Simulation summary

ordered Cd0.8Hg0.2Te (R3m) by MACE-MPA-0 (machine-learned potential) → elastic modulus C44 10.49 GPa
Ru2GeSi (P4/mmm) by PET-OMat-S (machine-learned potential) → elastic modulus C44 69.02 GPa, Poisson's ratio from the Hill-averaged bulk and shear moduli 0.315, polycrystalline P-wave velocity 6.113 km/s, aggregate shear-wave velocity VS 3.174 km/s, Debye temperature ΘD from the average sound velocity 446.5 K
Bi2Se3 (C2/m) by SevenNet-l3i5+D3(BJ) (machine-learned potential) → elastic modulus C44 18.39 GPa
GaBPSb (P3m1) by MACE-MPA-0+D3(BJ) (machine-learned potential) → elastic modulus C44 29.93 GPa, Poisson's ratio from the Hill-averaged bulk and shear moduli 0.288, estimated Vickers hardness (empirical correlation) 6.064 GPa, polycrystalline P-wave velocity 5.183 km/s, aggregate shear-wave velocity VS 2.826 km/s, Debye temperature ΘD from the average sound velocity 350.1 K
PtS (P42/mmc), at 7.5 GPa by PET-OMAD-S (machine-learned potential) → elastic modulus C44 26.45 GPa, Poisson's ratio from the Hill-averaged bulk and shear moduli 0.425, polycrystalline P-wave velocity 4.375 km/s, aggregate shear-wave velocity VS 1.576 km/s, Debye temperature ΘD from the average sound velocity 206.2 K
MgO, external pressure of 4.5 GPa by DFT-PBEsol → elastic modulus C44 148.6 GPa, Poisson's ratio from the Hill-averaged bulk and shear moduli 0.194, polycrystalline P-wave velocity 9.850 km/s, aggregate shear-wave velocity VS 6.070 km/s, Debye temperature ΘD from the average sound velocity 954.3 K [lab value: MgO (Fm-3m) at ambient pressure: C44 = 156 GPa (300 K), Poisson's ratio = 0.18 (295 K, Voigt-Reuss-Hill average of measured elastic constants), transverse speed of sound = 6.04 km/s (isotropic average), Debye temperature = 945 K (300 K, from elastic constants); MgO (rock salt, Fm-3m) at ambient pressure: longitudinal speed of sound = 9.696 km/s (293 K, Hill average of single-crystal constants, resonance)]
ZnSe by DFT-PBEsol → elastic modulus C44 39.53 GPa, Poisson's ratio from the Hill-averaged bulk and shear moduli 0.307, polycrystalline P-wave velocity 4.402 km/s, aggregate shear-wave velocity VS 2.322 km/s, Debye temperature ΘD from the average sound velocity 274.0 K [lab value: C44 = 44.1 GPa (298 K), Poisson's ratio = 0.28 (polycrystal, CVD), longitudinal speed of sound = 4.27 km/s (298 K), transverse speed of sound = 2.46 km/s, Debye temperature = 278.5 K (from elastic constants, ultrasonic elastic constants at low temperature)]
Li2PdAl (F-43m) by DFT (LDA) → elastic modulus C44 57.51 GPa, Poisson's ratio from the Hill-averaged bulk and shear moduli 0.309, polycrystalline P-wave velocity 5.297 km/s, aggregate shear-wave velocity VS 2.787 km/s, Debye temperature ΘD from the average sound velocity 391.3 K
LaOs2Si2 (I4/mmm) by PET-OMAD-S (machine-learned potential) → elastic modulus C44 85.37 GPa, Poisson's ratio from the Hill-averaged bulk and shear moduli 0.266, polycrystalline P-wave velocity 4.696 km/s, aggregate shear-wave velocity VS 2.652 km/s, Debye temperature ΘD from the average sound velocity 337.8 K
Mo by DFT-PBE → elastic modulus C44 102.5 GPa, Poisson's ratio from the Hill-averaged bulk and shear moduli 0.299, polycrystalline P-wave velocity 6.450 km/s, aggregate shear-wave velocity VS 3.454 km/s, Debye temperature ΘD from the average sound velocity 457.9 K [lab value: C44 = 110 GPa (bcc, single crystal, 298 K), Poisson's ratio = 0.32, longitudinal speed of sound = 6.475 km/s (293 K), transverse speed of sound = 3.35 km/s (polycrystal, 295 K), Debye temperature = 375 K (calorimetric, fit at T near theta/2)]
rock-salt NaI, external pressure of 2 GPa by DFT-PBEsol → elastic modulus C44 7.38 GPa, Poisson's ratio from the Hill-averaged bulk and shear moduli 0.304, polycrystalline P-wave velocity 3.200 km/s, aggregate shear-wave velocity VS 1.699 km/s, Debye temperature ΘD from the average sound velocity 182.3 K [lab value: NaI (Fm-3m) at ambient pressure: C44 = 7.33 GPa (single crystal, 300 K), Poisson's ratio = 0.27 (polycrystal, 298 K); NaI (NaCl structure, Fm-3m) at ambient pressure: longitudinal speed of sound = 2.731 km/s (polycrystal, derived from elastic constants and density, VRH average), transverse speed of sound = 1.518 km/s (polycrystal, derived from elastic constants and density, VRH average); NaI (rocksalt, Fm-3m) at ambient pressure: Debye temperature = 164 K (calorimetric, low-temperature limit)]
ScCu2Al (Fm-3m) by DFT-PBEsol → elastic modulus C44 72.34 GPa, Poisson's ratio from the Hill-averaged bulk and shear moduli 0.304, polycrystalline P-wave velocity 5.740 km/s, aggregate shear-wave velocity VS 3.046 km/s, Debye temperature ΘD from the average sound velocity 416.4 K
AlB2-type ScB2 (P6/mmm), at 15 GPa by PET-OMAD-S (machine-learned potential) → elastic modulus C44 217.2 GPa, Poisson's ratio from the Hill-averaged bulk and shear moduli 0.144, polycrystalline P-wave velocity 11.39 km/s, aggregate shear-wave velocity VS 7.345 km/s, Debye temperature ΘD from the average sound velocity 1150 K [lab value: ScB2 (P6/mmm) at ambient pressure: Debye temperature = 790 K (calorimetric)]
CsCl-type CaHg (Pm-3m) by DFT-PBEsol → elastic modulus C44 31.22 GPa, Poisson's ratio from the Hill-averaged bulk and shear moduli 0.265, polycrystalline P-wave velocity 3.094 km/s, aggregate shear-wave velocity VS 1.749 km/s, Debye temperature ΘD from the average sound velocity 196.3 K
NbZrRuC (P-6m2) by PET-MAD-S 1.6 (machine-learned potential) → elastic modulus C44 35.16 GPa, Poisson's ratio from the Hill-averaged bulk and shear moduli 0.345, polycrystalline P-wave velocity 6.040 km/s, aggregate shear-wave velocity VS 2.937 km/s, Debye temperature ΘD from the average sound velocity 401.2 K
TlNa2 (P6/mmm) by PET-OMAD-S (machine-learned potential) → elastic modulus C44 3.95 GPa, Poisson's ratio from the Hill-averaged bulk and shear moduli 0.300, polycrystalline P-wave velocity 2.293 km/s, aggregate shear-wave velocity VS 1.226 km/s, Debye temperature ΘD from the average sound velocity 135.5 K
Pd, external pressure of 4 GPa by DFT-PBEsol → elastic modulus C44 83.41 GPa, Poisson's ratio from the Hill-averaged bulk and shear moduli 0.382, polycrystalline P-wave velocity 4.942 km/s, aggregate shear-wave velocity VS 2.162 km/s, Debye temperature ΘD from the average sound velocity 299.6 K [lab value: Pd (Fm-3m) at ambient pressure: Poisson's ratio = 0.375, longitudinal speed of sound = 4.599 km/s (298 K, quasi-isotropic), Debye temperature = 273 K (bulk value); Pd (cubic, Fm-3m) at ambient pressure: C44 = 72 GPa (single crystal, 298 K, adiabatic); Pd (fcc, Fm-3m) at ambient pressure: transverse speed of sound = 1900 m/s]
rock-salt ScSb (Fm-3m) by DFT-PBEsol → elastic modulus C44 23.97 GPa, Poisson's ratio from the Hill-averaged bulk and shear moduli 0.275, polycrystalline P-wave velocity 4.666 km/s, aggregate shear-wave velocity VS 2.601 km/s, Debye temperature ΘD from the average sound velocity 296.8 K
Ta2PtCu (P4/mmm) by EAM (force field) (remark: doubtful: it relaxed to a cell whose proportions differ from the given one's by over 8%) → elastic modulus C44 65.12 GPa, Poisson's ratio from the Hill-averaged bulk and shear moduli 0.393
MoCoAgCu (F-43m) by PET-OMat-S (machine-learned potential) → elastic modulus C44 71.55 GPa, Poisson's ratio from the Hill-averaged bulk and shear moduli 0.404
NiCuAl (I4mm) by DFT-PBEsol → elastic modulus C44 119.0 GPa, direction-averaged Drude plasma frequency 6.861 eV, free-carrier plasma energy in the ab plane 6.861 eV, unscreened plasma frequency along c 6.859 eV, directionally averaged resistivity–mean free path product 7.393 10⁻¹⁶ Ω m², resistivity–mean free path product in the basal plane 7.180 10⁻¹⁶ Ω m²
YAg (Pm-3m) by DFT-PBEsol → elastic modulus C44 38.43 GPa, Poisson's ratio from the Hill-averaged bulk and shear moduli 0.310, polycrystalline P-wave velocity 4.102 km/s, aggregate shear-wave velocity VS 2.151 km/s, Debye temperature ΘD from the average sound velocity 251.7 K [lab value: C44 = 37.2 GPa (300 K, experiment quoted from Morris et al. 2004)]
TaVMoP3 (P3m1) by PET-OMat-S (machine-learned potential) → elastic modulus C44 177.8 GPa, Poisson's ratio from the Hill-averaged bulk and shear moduli 0.231, polycrystalline P-wave velocity 6.627 km/s, aggregate shear-wave velocity VS 3.918 km/s, Debye temperature ΘD from the average sound velocity 528.7 K
RuAgCu2 (P3m1) by SevenNet-0 (machine-learned potential) → elastic modulus C44 12.84 GPa, Poisson's ratio from the Hill-averaged bulk and shear moduli 0.405, polycrystalline P-wave velocity 3.877 km/s, aggregate shear-wave velocity VS 1.547 km/s, Debye temperature ΘD from the average sound velocity 216.3 K